DFT results

Formula & Symmetry & Case & observed & Method & Result \\
\hline
AlPd$_6$Se$_2$ & No. 107 & - & - & r2SCAN meta-GGA & Drude plasma frequency 2.9 eV; root-mean-square Fermi velocity 0.36 ×10⁶ m/s; spin-summed density of states at the Fermi energy 0.42 per eV per atom; electron-phonon coupling parameter λ$_{ep}$ 0.51; transport EPC parameter 0.57; λ$_{tr}$-weighted median phonon energy 8.0 meV \\
SnZn$_2$Sc$_2$ & No. 127 & neutral Sn vacancy defect, supercell size: 30 atoms & - & r2SCAN+SOC & N(E) within ~0.4 eV of E$_F$ 0.535 states/eV per atom \\
Be$_2$ZnSe$_3$ & No. 9 & Se on the Zn site & - & r2SCAN with HSE06 band edges & trap level E$_t$ − E$_v$ (2+/+) 0.23 eV; trap depth E$_c$ − E$_t$ (2+/+) 3.30 eV; trap level E$_t$ − E$_v$ (+/0) 0.84 eV; trap depth E$_c$ − E$_t$ (+/0) 2.69 eV; trap level E$_t$ − E$_v$ (0/-) 2.05 eV; trap depth E$_c$ − E$_t$ (0/-) 1.48 eV \\
CuTbS$_2$ & No. 14 & - & volume = 18.56 Å³/atom (diffraction) & r2SCAN meta-GGA & atomic volume 19 Å^3/atom \\
CoSn (10-10)/Ru$_2$Si (001) interface, lattice match 2 & - & - & - & r2SCAN+rVV10 & work of separation 3.22 J/m²; shortest interatomic distance across the interface 2.16 Å; contact potential difference (CPD) -0.286 eV \\
Cu$_5$Cr$_2$O$_{18}$P$_4$ & No. 12 & - & - & r2SCAN + SOC & μ$_{orb}$ of Cr (spins ∥ [0.16 0 1]) -0.026 μ_B; orbital moment μ$_L$ of Cr for b-axis magnetisation -0.025 μ_B \\
AuAg$_2$Na$_3$F$_6$ & No. 12 & - & - & DFT (PBEsol) & minimum optical phonon frequency ω$_{min}$ at the Γ point (imaginary modes negative) 29.65 cm⁻¹; average high-frequency dielectric constant 3.505; orientationally averaged refractive index in the long-wavelength limit 1.872 \\
Ag$_2$BeSe$_4$Si & I$\bar{4}$, no. 82 & P-for-Si substitution, in the growth that favours it most & - & r2SCAN with HSE06 band edges & formation energy in the +1 charge state with the Fermi level at the valence band maximum -0.18 eV; formation energy in the 0 charge state with the Fermi level at the valence band maximum 1.29 eV; formation energy in the -1 charge state with the Fermi level at the valence band maximum 3.04 eV \\